{"formula": "Ti-Nb-Al compound TiNbAl6", "sg": "P4/mmm, No. 123", "xc": "r²SCAN", "reflectance (450 nm) [%]": 57, "reflectance (550 nm) [%]": 53, "reflectance (633 nm) [%]": 50, "reflectance (650 nm) [%]": 50}
{"formula": "calcium nickel gallium germanide (CaNiGa3Ge)", "sg": "I4mm, No. 107", "xc": "r²SCAN", "volume [Å³ per atom]": 17.5}
{"formula": "Nb-Pd compound NbPd", "sg": "Pmma, No. 51", "xc": "GGA-PBEsol", "bulk modulus [GPa]": 213}
{"formula": "lithium zinc rhodium fluoride (Li2ZnRhF8)", "sg": "Cmmm, No. 65", "xc": "r²SCAN", "electron mass (along a) [m_e]": 18, "electron mass (along b) [m_e]": 34}
{"formula": "BaB2Se4", "sg": "Cccm", "case": "Se vacancy, site 8k at 0.25 0.25 0.14", "xc": "r²SCAN+rVV10 with HSE06 band edges", "remark": "further charges may be stable", "emission width at 300 K (electron capture at charge +2) [eV]": 0.40}
{"formula": "Hg3S2Se", "sg": "P3m1", "case": "(11-20) surface, 6.3 Å film", "xc": "HSE", "surface electron affinity [eV]": 4.40}
{"formula": "NiAs-type IrSn", "sg": "P63/mmc", "case": "at 1.5 GPa", "xc": "optB86b-vdW", "lowest optical phonon at the zone centre (negative if imaginary) [cm⁻¹]": 103.2}
{"formula": "bismuth gallium selenide (BiGaSe3)", "sg": "Ama2, No. 40", "xc": "HSE06 + SOC", "undoped conductivity over relaxation time (a, 900 K) [×10¹⁸ per Ω m s]": 0.00095, "undoped conductivity over relaxation time (b, 900 K) [×10¹⁸ per Ω m s]": 0.00074, "undoped conductivity over relaxation time (c, 900 K) [×10¹⁸ per Ω m s]": 0.00027}
{"formula": "ordered PbS0.25Se0.75 (100) surface", "sg": "P21/m, No. 11", "case": "8.6 Å slab", "xc": "HSE", "mean distance to the nearest neighbour [Å]": 2.818, "distance between the film's outermost nuclei [Å]": 6.521, "shortest distance between two atoms [Å]": 2.741}
{"formula": "potassium terbium chromium oxide (KTbCr2O8)", "sg": "P212121, No. 19", "xc": "r²SCAN", "shear modulus [GPa]": 21.3, "Young's modulus [GPa]": 53.4, "Poisson ratio": 0.25, "density [g/cm³]": 4.04, "hydrostatic bulk modulus [GPa]": 35.5, "universal anisotropy index": 0.20}
{"formula": "Pb3Mg3(TeO6)(PO4)2", "sg": "P321, No. 150", "xc": "r²SCAN", "mean phonon frequency (Pb) [cm-1]": 72, "mean phonon frequency (Mg) [cm-1]": 348, "mean phonon frequency (P) [cm-1]": 624, "mean phonon frequency (Te) [cm-1]": 260, "mean phonon frequency (O) [cm-1]": 463}
{"formula": "non-crystalline Y40O60 (at.%)", "case": "Ga(Y) center, site-averaged", "xc": "HSE", "remark": "this method failed its lab check; a learned potential made the glass", "transition level above valence band (0/-1) [eV]": 4.38, "transition level below conduction band (0/-1) [eV]": 0.82, "transition level above valence band (-1/-2) [eV]": 3.45, "transition level below conduction band (-1/-2) [eV]": 1.75, "transition level above valence band (0/-2) [eV]": 3.91, "transition level below conduction band (0/-2) [eV]": 1.28}
{"formula": "cesium lutetium bismuth sulfide (Cs2Lu2Bi2S)", "sg": "I4/mmm, No. 139", "case": "neutral V(Bi) center, supercell of 35 atoms", "xc": "r²SCAN", "density of states within about 0.4 eV of the Fermi level [states/eV per atom]": 0.164}
{"formula": "PrRu2Al10", "sg": "Cmcm", "xc": "r²SCAN", "permittivity at 633 nm (ε1)": 12, "permittivity at 633 nm (ε2)": 34}
{"formula": "C14H9BrOS", "sg": "P21, No. 4", "xc": "r²SCAN+rVV10", "field gradient Vzz (O) [×10²¹ V/m²]": 16.9, "field gradient's asymmetry (O)": 0.84, "quadrupole coupling size (O) [MHz]": 10.5, "highest NQR line (O) [MHz]": 2.84, "field gradient Vzz (S) [×10²¹ V/m²]": -23.2, "field gradient's asymmetry (S)": 0.78}
{"formula": "Na3Ce2SmS6", "sg": "C2/m", "xc": "r²SCAN shifted to the HSE06 gap", "refractive index at 589 nm (perpendicular to the ab plane)": 2.05, "refractive index at 589 nm (along a)": 2.18, "refractive index at 589 nm (along b)": 2.18}
{"formula": "C18H13Cl2N3OS", "sg": "P-1", "xc": "r²SCAN+rVV10", "electrons per atom (filled shells, N 2p)": 3.3, "band centre from the valence band top (filled shells, N 2p) [eV]": -5.18, "electrons per atom (filled shells, S 3p)": 3.8, "band centre from the valence band top (filled shells, S 3p) [eV]": -4.45, "electrons per atom (filled shells, Cl 3p)": 5.1, "band centre from the valence band top (filled shells, Cl 3p) [eV]": -3.71}
{"formula": "C14H4F6N4", "sg": "P-1, No. 2", "xc": "optPBE-vdW", "volume [Å³ per atom]": 10.9, "measured": "volume = 11.05 Å³/atom (100 K, diffraction)"}
{"formula": "α-trisilicon tetranitride", "case": "Si(i) center", "xc": "HSE", "zero phonon line (electron capture at charge +2) [eV]": 3.32, "relaxation energy (electron capture at charge +2) [eV]": 0.85, "mean phonon energy (electron capture at charge +2) [meV]": 73, "lower bound on the Huang Rhys factor (electron capture at charge +2)": 11.6, "classical barrier to nonradiative capture (electron capture at charge +2) [eV]": 1.80, "emission peak if radiative (electron capture at charge +2) [eV]": 2.47}
{"formula": "copper aluminum chromium selenide (CuAlCr4Se8)", "sg": "F-43m, No. 216", "xc": "HSE", "electronic permittivity": 9.30, "refractive index": 3.05, "birefringence": 0.000, "reflectance below the gap": 0.256, "electronic polarisability [Å³ per formula unit]": 50.6}
{"formula": "Ag2AlBSe4", "sg": "I-4, No. 82", "case": "V(Ag) center, 2c position, (x, y, z) = (0, 0.5, 0.25), growth chemical potentials minimizing the defect's E_form", "xc": "r²SCAN with HSE06 band edges", "formation energy with Fermi level in mid gap [eV]": -0.19}
{"formula": "Sc-Zn-In compound ScZn2In", "sg": "Amm2, No. 38", "xc": "r²SCAN", "plasma frequency [eV]": 4.61, "rms Fermi velocity [×10⁵ m/s]": 6.77, "resistivity times mean free path [×10⁻¹⁶ Ω m²]": 16.3, "lowest plasma frequency [eV]": 3.91, "highest plasma frequency [eV]": 5.32, "resistivity times mean free path along best axis [×10⁻¹⁶ Ω m²]": 13.1}
{"formula": "Fe3CrSn2(PO4)6", "sg": "R3, No. 146", "xc": "r²SCAN+U", "electrons per atom (filled shells, Sn 5p)": 0.9, "band centre from the valence band top (filled shells, Sn 5p) [eV]": -6.38, "electrons per atom (filled shells, P 3p)": 1.0, "band centre from the valence band top (filled shells, P 3p) [eV]": -6.68, "electrons per atom (filled shells, O 2p)": 5.1, "band centre from the valence band top (filled shells, O 2p) [eV]": -4.55}
{"formula": "ZnCoP2O7", "sg": "C2, No. 5", "xc": "r²SCAN+U shifted to the HSE06 gap", "refractive index at 589 nm (at 16° from c)": 1.72, "refractive index at 589 nm (along b)": 1.74, "refractive index at 589 nm (at 30° from a)": 1.74}